Task: estimate the r2SCAN+rVV10 result for RbMgCl3 (P63/mmc).
Answer: second-order elastic constant C11 52.0 GPa, second-order elastic constant C12 16.5 GPa, second-order elastic constant C13 15.3 GPa, second-order elastic constant C33 64.1 GPa and second-order elastic constant C44 13.9 GPa

Q: What does DFT (r2SCAN) give for BaNd2FeS5 (I4/mcm)?
A: The mean-field transition temperature TMF without 4f moments is 310 K, the Curie–Weiss temperature excluding 4f moments is 310 K and the spin-wave bandwidth is 80 meV.

Task: estimate the DFT (r2SCAN) result for the Mg-vacancy pair (Mg_Zn–v_Zn) in ZnO.
Answer: pair binding energy for Mg_Zn (q = 0) + v_Zn (q = +1) -> (Mg_Zn–v_Zn) (q = +1) (> 0 is attractive) -0.04 eV, pair binding energy for Mg_Zn (q = 0) + v_Zn (q = 0) -> (Mg_Zn–v_Zn) (q = 0) (> 0 is attractive) -0.03 eV, pair binding energy for Mg_Zn (q = 0) + v_Zn (q = -1) -> (Mg_Zn–v_Zn) (q = -1) (> 0 is attractive) -0.02 eV and pair binding energy for Mg_Zn (q = 0) + v_Zn (q = -2) -> (Mg_Zn–v_Zn) (q = -2) (> 0 is attractive) 0.00 eV

Task: estimate the hybrid DFT (HSE06) result for a neutral Zn vacancy (site 1 of 2) in CdZn3Te4 (P-4m2) (32-atom cell, from the pure elements) (remark: doubtful: it includes the strain energy of another functional's geometry).
Answer: energy of formation 3.30 eV

Task: estimate the DFT (r2SCAN) result for a neutral La-on-Au antisite (5-fold site) in LaAu2Ge2 (P4/nmm) (30-atom cell, from the pure elements).
Answer: energy of formation 1.94 eV

Q: What does DFT (r2SCAN) give for Rb3Ca2CdF9 (P-3m1)?
A: The r2SCAN gap without SOC is 6.20 eV.

Task: estimate the r2SCAN+U result for ZnAlMoO4 (Cmcm).
Answer: Zn 3d PDOS per atom integrated over occupied states 9.9, band center ε_3d − E_VBM of occupied Zn states -5.84 eV, Al 3p PDOS per atom integrated over occupied states 0.7, band center ε_3p − E_VBM of occupied Al states -5.19 eV, Mo 4d PDOS per atom integrated over occupied states 4.1 and band center ε_4d − E_VBM of occupied Mo states -2.89 eV

Q: What does DFT (r2SCAN) give for TbScGe2O7 (C2)?
A: The enthalpy of formation is -2.81 eV/atom.

Task: estimate the hybrid DFT (HSE06) result for CaPbTi2O6 (Amm2).
Answer: theoretical lowest direct bandgap 3.615 eV

Task: estimate the PET-OMat-S (machine-learned potential) result for Ni3Sn (P63/mmc).
Answer: volume per atom 12.9 A^3/atom
In the lab, it shows a volume of 12.89 Å³/atom (diffraction).

Task: estimate the DFT (r2SCAN) result for Er3Ga2 (I4/mcm).
Answer: ⟨V_Bader⟩(Er) 18.9 Å^3 and ⟨V_Bader⟩(Ga) 31.6 Å^3

Task: estimate the r2SCAN+rVV10 result for TiSnS3 (P2_1/m).
Answer: density of electronic states at εF 0.19 per eV per atom

Q: What does r2SCAN+U give for CaBiCrO5 (P2_1/c)?
A: The NV (300 K) is 3.4e+20 cm^-3, the E(VB) − E(VB−1) in the spin channel of the valence-band maximum is 0.00 eV and the energy offset to the valence-band maximum of the other spin channel is 1.80 eV.

Task: estimate the r2SCAN+U result for KHgUBr6 (P-31c).
Answer: average partial charge on potassium by Bader partitioning 0.88 e, average partial charge on mercury by Bader partitioning 0.10 e, average partial charge on uranium by Bader partitioning 2.29 e and average partial charge on bromine by Bader partitioning -0.54 e

Task: estimate the DFT (r2SCAN) result for YAu3Ga3 (P2_1/m).
Answer: yttrium electric field gradient (Vzz) 4.27 ×10²¹ V/m² and EFG asymmetry (Y) 0.39

Task: estimate the r2SCAN+D3(BJ)-ATM result for vanadium incorporated on the Hg sublattice in stannite Cu2HgGeS4 (on 1 of 5 sublattice sites) (remark: doubtful: the run may have ended in a false, metastable or unconverged electronic or spin state).
Answer: total spin moment per cell 2.926 μB and largest local magnetic moment (spin contribution) 2.328 μB

Task: estimate the r2SCAN + SOC result for ZrSiS (P4/nmm) (remark: The undoped crystal's own electrons and holes change the coefficient by 10 μV/K or more up to 10²⁰ per cm³ at 300 K, up to 10²¹ at 600 K and up to 10²¹ at 900 K, and the second set's often at heavier doping and lower temperature too. Those values hang on the overlap, and on giving electrons and holes the same relaxation time. r2SCAN can close a real gap).
Answer: undoped thermopower S at 600 K with relaxation time inversely proportional to the DOS 22 uV/K and undoped thermopower S at 900 K with relaxation time inversely proportional to the DOS 34 uV/K

Task: estimate the DD-r2SCANH result for C2H6Zn (P2_1/c) (at 1 GPa).
Answer: theoretical lowest direct bandgap 7.284 eV

Q: What does HSE12s give for Mg3BN3 (P4/mmm) (+0.5% uniaxial deformation along [001])?
A: The theoretical electronic band gap is 1.43 eV.

Q: What does hybrid DFT (HSE06) give for NbV2Si6 (C222)?
A: The volume per atom is 13.1 A^3/atom.

Task: estimate the r2SCAN+D3(BJ) result for GaCl3 (R-3) (at 3 GPa).
Answer: theoretical electronic band gap 4.32 eV

Task: estimate the DFT (LDA) result for AgVO2(IO3)2 (Pccn).
Answer: enthalpy of formation -1.12 eV/atom

Q: What does DFT (r2SCAN) give for Rb2BeF4(100) surface (Pnma) (top layer Rb, then F)?
A: The outward displacement of the outermost Rb atoms relative to the slab centre is -0.04 Å.

Task: estimate the DFT (r2SCAN) result for Mn5Fe5Si2C2 (Cmcm).
Answer: Mn 3d PDOS per atom integrated over occupied states 5.7, occupied Mn 3d band centre relative to EF -2.82 eV, Fe 3d PDOS per atom integrated over occupied states 6.8, occupied Fe 3d band centre relative to EF -2.78 eV, Si 3p PDOS per atom integrated over occupied states 3.3 and occupied Si 3p band centre relative to EF -4.57 eV

Task: estimate the r2SCAN+D3(BJ)-ATM result for InAl3Sb4 (Pmm2).
Answer: lowest ω_opt(Γ) (< 0 if imaginary) 47.86 cm^-1, mean high-frequency relative permittivity 10.99 and directionally averaged long-wavelength refractive index 3.315

Q: What does DFT (r2SCAN) give for Zr10Ga6C (P-31m)?
A: The ħω_p (intraband, unscreened) is 2.36 eV, the lowest unscreened intraband plasma energy over electric-field directions is 1.72 eV, the lowest plasmon energy ħω_pl is 16.93 eV, the solar energy absorption of an opaque layer is 47 %, the visible light transmittance of a 10 nm film is 29 % and the spectral width of the indefinite-permittivity range is 0.00 eV.

Task: estimate the hybrid DFT (HSE06) result for Ge3SeTe2 (Immm).
Answer: theoretical electronic band gap 0.41 eV

Task: estimate the r2SCAN+U result for the (010) surface of MnFeV4O12 (C2) (ending in 2 O over MnV2, from the bulk band edges).
Answer: surface ionization potential 6.88 eV

Q: What does DFT (r2SCAN) give for Gd2ZnO4 (C2/m)?
A: The largest local magnetic moment (spin contribution) is 6.912 μB.

Q: What does DFT (r2SCAN) give for WMo2 (Fd-3m) (remark: doubtful)?
A: The ρ is 12.90 g/cm3.

Task: estimate the DFT (r2SCAN) result for Y2TaIr4Ga3 (P-4m2).
Answer: ħω_p (intraband, unscreened) 3.04 eV, lowest unscreened intraband plasma energy over electric-field directions 2.43 eV, lowest plasmon energy ħω_pl 15.51 eV, solar energy absorption of an opaque layer 47 %, visible light transmittance of a 10 nm film 27 % and spectral width of the indefinite-permittivity range 0.00 eV

Q: What does r2SCAN+rVV10 give for β-gallia-structured Al2O3(100) covered by Cr(110)?
A: The separation between the metal and substrate slabs is 2.45 Å.